* V3O5(OH) in Cm, double counting: fixed, kelvin: 600: PBEsol+DMFT at 600 K with a fixed double counting, paramagnetic band gap of the paramagnetic state from DMFT 0.0 eV, DMFT mass renormalization 2.4, γ_DMFT per f.u. 71.3 mJ/(mol K²), maximum single-axis long-lived local moment of the paramagnetic phase from DMFT 1.1 μB, largest DMFT instantaneous on-site magnetic moment (z component) 1.77 μB
* TiCoSn in F-43m, double counting: fixed, kelvin: 600: PBEsol+DMFT at 600 K with a fixed double counting, paramagnetic band gap of the paramagnetic state from DMFT 0.0 eV, DMFT mass renormalization 1.3, γ_DMFT per f.u. 20.3 mJ/(mol K²), maximum single-axis long-lived local moment of the paramagnetic phase from DMFT 0.3 μB, largest DMFT instantaneous on-site magnetic moment (z component) 1.63 μB
* TiFeCoGe in F-43m, double counting: fixed, kelvin: 600: PBEsol+DMFT at 600 K with a fixed double counting, paramagnetic band gap of the paramagnetic state from DMFT 0.0 eV, DMFT mass renormalization 2.0, γ_DMFT per f.u. 29.1 mJ/(mol K²), maximum single-axis long-lived local moment of the paramagnetic phase from DMFT 0.7 μB, largest DMFT instantaneous on-site magnetic moment (z component) 1.76 μB
* ZrMoBr2Cl6 in P2, u: 5.0, double counting: following, kelvin: 600: PBEsol+DMFT at 600 K with U = 5 eV, paramagnetic band gap of the paramagnetic state from DMFT 0.0 eV, DMFT mass renormalization 4.0, γ_DMFT per f.u. 84.6 mJ/(mol K²), maximum single-axis long-lived local moment of the paramagnetic phase from DMFT 1.9 μB, largest DMFT instantaneous on-site magnetic moment (z component) 2.28 μB
* FeNiAl2 in Fm-3m, double counting: fixed, kelvin: 600: PBEsol+DMFT at 600 K with a fixed double counting, paramagnetic band gap of the paramagnetic state from DMFT 0.0 eV, DMFT mass renormalization 1.8, γ_DMFT per f.u. 10.7 mJ/(mol K²), maximum single-axis long-lived local moment of the paramagnetic phase from DMFT 0.5 μB, largest DMFT instantaneous on-site magnetic moment (z component) 1.68 μB
* Na2RhO3 in C2/m, double counting: following, kelvin: 600: PBEsol+DMFT at 600 K, paramagnetic band gap of the paramagnetic state from DMFT 0.0 eV, DMFT mass renormalization 1.8, γ_DMFT per f.u. 30.4 mJ/(mol K²), maximum single-axis long-lived local moment of the paramagnetic phase from DMFT 0.6 μB, largest DMFT instantaneous on-site magnetic moment (z component) 1.39 μB
* C16 Zr2Fe, double counting: fixed, kelvin: 600: PBEsol+DMFT at 600 K with a fixed double counting, paramagnetic band gap of the paramagnetic state from DMFT 0.0 eV, DMFT mass renormalization 1.5, γ_DMFT per f.u. 20.3 mJ/(mol K²), maximum single-axis long-lived local moment of the paramagnetic phase from DMFT 0.8 μB, largest DMFT instantaneous on-site magnetic moment (z component) 1.95 μB; vs measured: Zr2Fe (I4/mcm): band gap = 0 eV (a metal, no gap)
* SrNi4Cu in P-6m2, double counting: fixed, kelvin: 600: PBEsol+DMFT at 600 K with a fixed double counting, paramagnetic band gap of the paramagnetic state from DMFT 0.0 eV, DMFT mass renormalization 1.9, γ_DMFT per f.u. 50.4 mJ/(mol K²), maximum single-axis long-lived local moment of the paramagnetic phase from DMFT 0.3 μB, largest DMFT instantaneous on-site magnetic moment (z component) 0.99 μB